Computed values

1. TiVAs2 [No. 164], no spin: r²SCAN volume 17 Å³/atom
2. A7 antimony: GGA-PBEsol volume 30 Å³/atom; vs lab value: volume = 30.20 Å³/atom (diffraction)